At the DFT-r2SCAN level, PbCdLi$_{6}$ (R$\bar{3}$m) shows a spectral extent of optical hyperbolicity of 0.00 eV and an avg. Im ε$_{inter}$ for λ from 800 to 2500 nm of 24.
According to DFT-r2SCAN, Co$_{5}$Fe$_{2}$ (C2/m) has a crystal density of 8.59 g/cc, an E$_{hull}$ (compound itself excluded from the hull) of 11 meV atom⁻¹, a cohesion energy of 4.82 eV/atom and a DOS at the Fermi level of 0.70 per eV per atom.
At the r2SCAN+U level, La-438 (I4/mmm) shows a bulk modulus K of 142 GPa. Experiment gives La4Ni3O8 (I4/mmm) a bulk modulus of 134 GPa (synchrotron powder XRD in a diamond anvil cell).
According to DFT-r2SCAN, Co$_{3}$ZrSi$_{2}$ (P6/mmm) has a CIELAB lightness of 77, a CIE 1976 a* coordinate of -2, a color parameter b* of 2 and a chroma C* of 3.
According to DFT-HSE06, SrZnO2 (I-42d) has a theoretical smallest direct gap of 3.57 eV and a theoretical band gap including spin-orbit coupling of 3.57 eV. Experimentally, SrZnO2 (Pnma) has a band gap of 3.95 eV (nanostructure, optical absorption edge).
At the PET-MAD-S 1.6 (machine-learned potential) level, a (0 0 1) slab of Ru$_{4}$YP$_{2}$ (P4$_{2}$/mnm) (9.4-Å-thick slab) shows a surface energy per unit area of 2.34 J/m2.
At the DFT-r2SCAN level, VGaCa$_{2}$O$_{6}$ (P2$_{1}$/c) shows an electron effective mass of 3.00 m₀.
At the r2SCAN+rVV10 level, SrSb$_{6}$S$_{8}$I$_{4}$ (P$\bar{1}$) shows a Sr-site V$_{zz}$ of -6.94 ×10²¹ V/m², a Sr-site field-gradient asymmetry parameter of 0.15, a Sr NQCC (absolute value) of 51.2 MHz and a maximum strontium nuclear quadrupole resonance (NQR) frequency of 8.51 MHz.